First-principles data

In experiments on CsVI3 (P63/mmc), the volume is 38.72 Å³/atom (diffraction).
Q: What does r²SCAN+rVV10 give for CsVI3 in P63/mmc?
A: The volume per atom is 38 A^3/atom.